Simulation summary

HfCr2 (space group Fd-3m); WC; computed band gap 0.00 eV
AgCd2AlSe4 (space group Cm, No. 8); hybrid DFT (HSE06); computed band gap 1.23 eV
C8H20Br4N2Pb (space group P21/c, No. 14); hybrid DFT (HSE06); computed band gap 3.30 eV
UNp3N4 (space group I4/mmm, No. 139); hybrid DFT (HSE06); computed band gap 0.00 eV
CsLi3Np2S6 (space group C2/m); hybrid DFT (HSE06); computed band gap 2.06 eV
InGa3O6 (space group Cm); hybrid DFT (HSE06); computed band gap 3.29 eV [measured: (In0.25Ga0.75)2O3 (alloy): band gap 4.55 eV (film)]
Ca3GaO (space group Pm-3m, No. 221); TPSS; computed band gap 0.00 eV
rock-salt scandium monosulfide; HSEsol; computed band gap 0.00 eV [measured: band gap 0 eV (metallic, no gap)]
double perovskite strontium iron tungstate; hybrid DFT (HSE06); computed band gap 2.00 eV
Hf5Al3N (space group P63/mcm, No. 193); DFT (r2SCAN); computed band gap 0.00 eV
SZO (space group Cmcm, No. 63); hybrid DFT (HSE06); computed band gap 5.12 eV
Zn4SiGe3O12 (space group Cm), +1% biaxial strain in the (010) plane; hybrid DFT (HSE06); computed band gap 4.72 eV